Calculated properties

With r²SCAN+SOC, we obtain for XA-type Fe2CoSi a magnetic moment of 1.31 μB/atom. Experimentally, it has a saturation moment per atom of 1.3 μB (polycrystal, 1.8 K, SQUID magnetometry).
Calculations on cubic CrFeCoPb (#216) (keeping the CrFeCoGe lattice) with MGGAC yield a magnetic moment of 0.78 μB/atom.
With GAM, we obtain for tetragonal Ta4CrFe3 (#139) a magnetic moment of 0.37 μB/atom.
With r2SCAN, we obtain for rhombohedral La2CoAlO6 (#148) a magnetic moment of 0.00 μB/atom.